Computed values

| compound | space group | system | theory | remark | result | experimental value |
|---|---|---|---|---|---|---|
| CdIn2SnP4 | No. 111 | temperature: 300 | Boltzmann equation in PET-MAD, on a structure that the potential relaxed and DFT didn't | - | mean lattice thermal conductivity at 300 K by the Boltzmann equation in a learned potential 27.82 W/(m K); lattice thermal conductivity in its best direction at 300 K by the Boltzmann equation in a learned potential 28.69 W/(m K); lattice thermal conductivity in its worst direction at 300 K by the Boltzmann equation in a learned potential 27.39 W/(m K); ratio of the best direction's lattice thermal conductivity to the worst's at 300 K by the Boltzmann equation in a learned potential 1.05; mean lattice thermal conductivity with one isotope of each element at 300 K by the Boltzmann equation in a learned potential 29.45 W/(m K); mean width of the phonons, as a share of their frequency, at 300 K by the Boltzmann equation in a learned potential 0.38 % | - |
| ZnBeTe2 | No. 115 | temperature: 300 | Boltzmann equation in PET-MAD, on a structure that the potential relaxed and DFT didn't | - | mean lattice thermal conductivity at 300 K by the Boltzmann equation in a learned potential 22.70 W/(m K); lattice thermal conductivity in its best direction at 300 K by the Boltzmann equation in a learned potential 23.62 W/(m K); lattice thermal conductivity in its worst direction at 300 K by the Boltzmann equation in a learned potential 20.88 W/(m K); ratio of the best direction's lattice thermal conductivity to the worst's at 300 K by the Boltzmann equation in a learned potential 1.13; mean lattice thermal conductivity with one isotope of each element at 300 K by the Boltzmann equation in a learned potential 24.69 W/(m K); mean width of the phonons, as a share of their frequency, at 300 K by the Boltzmann equation in a learned potential 0.60 % | - |
| MgTe2 (magnesium ditelluride) | No. 61 | temperature: 300 | Boltzmann equation in PET-MAD, on a structure that the potential relaxed and DFT didn't | - | mean lattice thermal conductivity at 300 K by the Boltzmann equation in a learned potential 2.95 W/(m K); lattice thermal conductivity in its best direction at 300 K by the Boltzmann equation in a learned potential 3.11 W/(m K); lattice thermal conductivity in its worst direction at 300 K by the Boltzmann equation in a learned potential 2.74 W/(m K); ratio of the best direction's lattice thermal conductivity to the worst's at 300 K by the Boltzmann equation in a learned potential 1.13; mean lattice thermal conductivity with one isotope of each element at 300 K by the Boltzmann equation in a learned potential 3.12 W/(m K); mean width of the phonons, as a share of their frequency, at 300 K by the Boltzmann equation in a learned potential 1.50 % | - |
| NiPd2O3 | No. 66 | temperature: 300 | Boltzmann equation in PET-MAD, on a structure that the potential relaxed and DFT didn't | - | mean lattice thermal conductivity at 300 K by the Boltzmann equation in a learned potential 57.31 W/(m K); lattice thermal conductivity in its best direction at 300 K by the Boltzmann equation in a learned potential 63.31 W/(m K); lattice thermal conductivity in its worst direction at 300 K by the Boltzmann equation in a learned potential 48.92 W/(m K); ratio of the best direction's lattice thermal conductivity to the worst's at 300 K by the Boltzmann equation in a learned potential 1.29; mean lattice thermal conductivity with one isotope of each element at 300 K by the Boltzmann equation in a learned potential 64.59 W/(m K); mean width of the phonons, as a share of their frequency, at 300 K by the Boltzmann equation in a learned potential 0.33 % | - |
| NaFePt2O6 | No. 12 | temperature: 300 | Boltzmann equation in PET-OMat, on a structure that the potential relaxed and DFT didn't | - | mean lattice thermal conductivity at 300 K by the Boltzmann equation in a learned potential 7.88 W/(m K); lattice thermal conductivity in its best direction at 300 K by the Boltzmann equation in a learned potential 12.08 W/(m K); lattice thermal conductivity in its worst direction at 300 K by the Boltzmann equation in a learned potential 0.47 W/(m K); ratio of the best direction's lattice thermal conductivity to the worst's at 300 K by the Boltzmann equation in a learned potential 25.49; mean lattice thermal conductivity with one isotope of each element at 300 K by the Boltzmann equation in a learned potential 7.91 W/(m K); mean width of the phonons, as a share of their frequency, at 300 K by the Boltzmann equation in a learned potential 2.82 % | - |
| KNaNb2O4 | No. 164 | temperature: 300 | Boltzmann equation in PET-MAD, on a structure that the potential relaxed and DFT didn't | - | mean lattice thermal conductivity at 300 K by the Boltzmann equation in a learned potential 24.72 W/(m K); lattice thermal conductivity in its best direction at 300 K by the Boltzmann equation in a learned potential 33.70 W/(m K); lattice thermal conductivity in its worst direction at 300 K by the Boltzmann equation in a learned potential 6.78 W/(m K); ratio of the best direction's lattice thermal conductivity to the worst's at 300 K by the Boltzmann equation in a learned potential 4.97; mean lattice thermal conductivity with one isotope of each element at 300 K by the Boltzmann equation in a learned potential 25.07 W/(m K); mean width of the phonons, as a share of their frequency, at 300 K by the Boltzmann equation in a learned potential 0.79 % | - |
| Rh3SbS6 | No. 163 | temperature: 300 | Boltzmann equation in PET-MAD, on a structure that the potential relaxed and DFT didn't | - | mean lattice thermal conductivity at 300 K by the Boltzmann equation in a learned potential 4.91 W/(m K); lattice thermal conductivity in its best direction at 300 K by the Boltzmann equation in a learned potential 6.55 W/(m K); lattice thermal conductivity in its worst direction at 300 K by the Boltzmann equation in a learned potential 1.62 W/(m K); ratio of the best direction's lattice thermal conductivity to the worst's at 300 K by the Boltzmann equation in a learned potential 4.04; mean lattice thermal conductivity with one isotope of each element at 300 K by the Boltzmann equation in a learned potential 4.93 W/(m K); mean width of the phonons, as a share of their frequency, at 300 K by the Boltzmann equation in a learned potential 1.30 % | - |
| MgCd2As2O8 | No. 14 | temperature: 300 | Boltzmann equation in PET-MAD, on a structure that the potential relaxed and DFT didn't | - | mean lattice thermal conductivity at 300 K by the Boltzmann equation in a learned potential 1.06 W/(m K); lattice thermal conductivity in its best direction at 300 K by the Boltzmann equation in a learned potential 1.28 W/(m K); lattice thermal conductivity in its worst direction at 300 K by the Boltzmann equation in a learned potential 0.84 W/(m K); ratio of the best direction's lattice thermal conductivity to the worst's at 300 K by the Boltzmann equation in a learned potential 1.52; mean lattice thermal conductivity with one isotope of each element at 300 K by the Boltzmann equation in a learned potential 1.06 W/(m K); mean width of the phonons, as a share of their frequency, at 300 K by the Boltzmann equation in a learned potential 5.12 % | - |
| zinc-blende ZnS | F-43m | temperature: 300 | Boltzmann equation in PET-MAD, on a structure that the potential relaxed and DFT didn't | - | mean lattice thermal conductivity at 300 K by the Boltzmann equation in a learned potential 43.85 W/(m K); lattice thermal conductivity in its best direction at 300 K by the Boltzmann equation in a learned potential 43.85 W/(m K); lattice thermal conductivity in its worst direction at 300 K by the Boltzmann equation in a learned potential 43.85 W/(m K); ratio of the best direction's lattice thermal conductivity to the worst's at 300 K by the Boltzmann equation in a learned potential 1.00; mean lattice thermal conductivity with one isotope of each element at 300 K by the Boltzmann equation in a learned potential 50.10 W/(m K); mean width of the phonons, as a share of their frequency, at 300 K by the Boltzmann equation in a learned potential 1.84 % | thermal conductivity = 27 W/(m K) (300 K) |
| CrSb2S4Br | No. 12 | temperature: 300 | Boltzmann equation in PET-OMat, on a structure that the potential relaxed and DFT didn't | without scattering by spins | mean lattice thermal conductivity at 300 K by the Boltzmann equation in a learned potential 1.54 W/(m K); lattice thermal conductivity in its best direction at 300 K by the Boltzmann equation in a learned potential 2.95 W/(m K); lattice thermal conductivity in its worst direction at 300 K by the Boltzmann equation in a learned potential 0.48 W/(m K); ratio of the best direction's lattice thermal conductivity to the worst's at 300 K by the Boltzmann equation in a learned potential 6.09; mean lattice thermal conductivity with one isotope of each element at 300 K by the Boltzmann equation in a learned potential 1.55 W/(m K); lattice thermal conductivity along a at 300 K by the Boltzmann equation in a learned potential 1.03 W/(m K) | - |
| Mg2Sn3O8 | C2/m | temperature: 300 | Boltzmann equation in PET-MAD, on a structure that the potential relaxed and DFT didn't | - | mean lattice thermal conductivity at 300 K by the Boltzmann equation in a learned potential 12.60 W/(m K); lattice thermal conductivity in its best direction at 300 K by the Boltzmann equation in a learned potential 16.42 W/(m K); lattice thermal conductivity in its worst direction at 300 K by the Boltzmann equation in a learned potential 7.32 W/(m K); ratio of the best direction's lattice thermal conductivity to the worst's at 300 K by the Boltzmann equation in a learned potential 2.24; mean lattice thermal conductivity with one isotope of each element at 300 K by the Boltzmann equation in a learned potential 12.92 W/(m K); mean width of the phonons, as a share of their frequency, at 300 K by the Boltzmann equation in a learned potential 1.60 % | - |
| BaCa3SiN4 | I41/a | temperature: 300 | Boltzmann equation in PET-MAD, on a structure that the potential relaxed and DFT didn't | - | mean lattice thermal conductivity at 300 K by the Boltzmann equation in a learned potential 1.24 W/(m K); lattice thermal conductivity in its best direction at 300 K by the Boltzmann equation in a learned potential 1.37 W/(m K); lattice thermal conductivity in its worst direction at 300 K by the Boltzmann equation in a learned potential 1.18 W/(m K); ratio of the best direction's lattice thermal conductivity to the worst's at 300 K by the Boltzmann equation in a learned potential 1.16; mean lattice thermal conductivity with one isotope of each element at 300 K by the Boltzmann equation in a learned potential 1.24 W/(m K); mean width of the phonons, as a share of their frequency, at 300 K by the Boltzmann equation in a learned potential 2.47 % | - |